First-principles data

Pd₄Cu₃AgO₁₂ in Im3̄, cubic was studied in r2SCAN+U, where its formation energy relative to the convex hull equals 87 meV per atom, its DOS at the Fermi level equals 0.39 per eV per atom, its unenhanced Sommerfeld coefficient γ equals 18.2 mJ/(mol K²) and its ρ equals 7.38 g/cc.
Within r²SCAN, AlFeCuSe₄ in P4₁22, tetragonal is found to have a formation energy relative to the convex hull of 56 meV per atom, a cohesive energy Ec of 3.71 eV atom⁻¹, a DOS at the Fermi level of 0.16 per eV per atom, an unenhanced Sommerfeld coefficient γ of 2.66 mJ/(mol K²) and a ρ of 5.57 g/cc.
RhIrCa in Imma, orthorhombic was studied in PBEsol+DMFT, where its Sommerfeld constant equals 6.912 mJ/(mol K²).
Within PBEsol+DMFT, Cr in Im-3m (-0.5% biaxial strain in the (001) plane) is found to have a Sommerfeld constant of 1.870 mJ/(mol K²). In experiments on unstrained Cr (Im-3m), the Sommerfeld coefficient is 1.47 mJ/(mol K²) (low-temperature calorimetry).
Within r2SCAN, harmonic, at constant volume, WTi₃N₆ in Cmc2₁, orthorhombic is found to have a harmonic heat capacity CV at 298 K (r2SCAN) of 176 J/(mol K).
MnFe2AlC in C2/m was studied in r²SCAN, where its formation energy relative to the convex hull equals 77 meV per atom, its cohesive energy Ec equals 4.84 eV atom⁻¹, its DOS at the Fermi level equals 0.32 per eV per atom, its unenhanced Sommerfeld coefficient γ equals 3.75 mJ/(mol K²) and its ρ equals 5.92 g/cc.
Sn₄As₃ in R3̄m, rhombohedral was studied in r²SCAN, where its ΔSC equals 0.10 meV, its London penetration length equals 48 nm, its superconducting coherence length equals 1200 nm, its renormalized Sommerfeld coefficient γ0(1 + λep) equals 7.2 mJ/(K² mol of formula units), its spin-summed density of states at the Fermi energy equals 0.29 per eV per atom and its Drude plasma energy equals 5.0 eV. When it is measured, the Sommerfeld coefficient is 6.657 mJ/(mol K²) (in a structure assigned to a non-centrosymmetric group, from 0.37 to 2 K, by heat capacity, on a single crystal).
Within PBEsol+DMFT, NbSiSe in P4/nmm (-1.6% biaxial strain in the (001) plane) is found to have a Sommerfeld constant of 3.312 mJ/(mol K²).
Within r²SCAN, CuCo₄Ti in F4̄3m, cubic is found to have a formation energy relative to the convex hull of 73 meV per atom, a cohesive energy Ec of 4.64 eV atom⁻¹, a DOS at the Fermi level of 0.97 per eV per atom, an unenhanced Sommerfeld coefficient γ of 13.74 mJ/(mol K²) and a ρ of 8.01 g/cc.
Within r2SCAN, harmonic, at constant volume, Mn₂NiN₃ in Immm, orthorhombic is found to have a harmonic heat capacity CV at 298 K (r2SCAN) of 119.4 J/(mol K).
Within r2SCAN+U, Mo₃YLiO₈ in P3m1, trigonal is found to have a constant-volume heat capacity at 50 K of 34 J/(mol K), a constant-volume heat capacity at 100 K of 90 J/(mol K), a constant-volume heat capacity at 200 K of 187 J/(mol K), a constant-volume heat capacity at 298 K of 243 J/(mol K), a constant-volume heat capacity at 600 K of 299 J/(mol K) and a constant-volume heat capacity at 1000 K of 315 J/(mol K).
AuK₄Rb₂O in P1, triclinic was studied in r²SCAN, where its formation energy relative to the convex hull equals 31 meV per atom, its cohesive energy Ec equals 1.89 eV atom⁻¹, its DOS at the Fermi level equals 0.40 per eV per atom, its unenhanced Sommerfeld coefficient γ equals 7.52 mJ/(mol K²), its ρ equals 2.35 g/cc and its heat of formation with spin-orbit effects included equals -0.485 eV atom⁻¹.
Within PBEsol+DMFT, Zn₂PdNiAs₂ in P4̄m2, tetragonal (+0.75% uniaxial strain along [100]) is found to have a Sommerfeld constant of 5.370 mJ/(mol K²).
Within r²SCAN, MnTi in Pm3̄m, cubic is found to have a formation energy relative to the convex hull of 0.0 meV per atom, a cohesive energy Ec of 4.08 eV atom⁻¹, a DOS at the Fermi level of 0.87 per eV per atom, an unenhanced Sommerfeld coefficient γ of 4.08 mJ/(mol K²) and a ρ of 6.14 g/cc.
Within r2SCAN+rVV10, harmonic, ordered OsTe₀.₇₅Se₁.₂₅ in Pm, monoclinic is found to have a highest lattice vibrational frequency from the r2SCAN meta-GGA of 278 1/cm, an entropy of lattice vibrations at 298 K at the r2SCAN level of 91.8 J/(mol K), a r2SCAN most negative phonon frequency (0 if no imaginary modes) of 0 1/cm, a single-axis r.m.s. atomic displacement √⟨u²⟩ of Te at T = 0 K (r2SCAN meta-GGA) of 0.0293 Å, an average vibrational frequency of Te (r2SCAN) of 178 1/cm and a tellurium mean force constant ⟨F⟩ calculated with r2SCAN of 261 N/m.
eta-carbide Ni₃W₃C was studied in r²SCAN, where its constant-volume heat capacity at 50 K equals 37.1 J/(mol K), its constant-volume heat capacity at 100 K equals 89.6 J/(mol K), its constant-volume heat capacity at 200 K equals 135.1 J/(mol K), its constant-volume heat capacity at 298 K equals 152.6 J/(mol K), its constant-volume heat capacity at 600 K equals 168.0 J/(mol K) and its constant-volume heat capacity at 1000 K equals 172.2 J/(mol K).